Cs2RuCl4F2 (I4/mmm) was studied in r²SCAN+rVV10, where its formation energy equals -1.9 eV/atom.

Within HSE06, NiSb2O6 (P321) is found to have a sizes of the largest moments within atomic spheres (Ni) of 1.71 μB. Experiment gives NiSb2O6 (P42/mnm) an ordered moment of 1.6 μB (for Ni, 1.5 K, neutron powder diffraction).

primitive-mixed CuAu Cu2ZnSnS4 was studied in r²SCAN + spin-orbit coupling (remark: The undoped crystal's own electrons and holes change the coefficient by 10 μV/K or more up to 10¹⁸ per cm³ at 300 K, up to 10²⁰ at 600 K and up to 10²⁰ at 900 K, and the second set's often at heavier doping and lower temperature too. Those values, of which some even have their sign reversed, hang on the gap, and on giving electrons and holes the same relaxation time. r2SCAN usually makes a gap too narrow. HSE06 gives these bands a gap of 0.98 eV), where its undoped Seebeck coefficient (a, 300 K) equals -131 μV/K, its undoped Seebeck coefficient (a, 600 K) equals -83 μV/K, its undoped Seebeck coefficient (a, 900 K) equals -64 μV/K, its undoped Seebeck coefficient (c, 300 K) equals -170 μV/K, its undoped Seebeck coefficient (c, 600 K) equals -95 μV/K and its undoped Seebeck coefficient (c, 900 K) equals -77 μV/K.

the cerium yttrium oxide Ce5Y2O13 (R3m) was studied in r²SCAN, where its energy above hull equals 47 meV/atom, its cohesive energy equals 6.96 eV/atom and its density equals 6.48 g/cm³.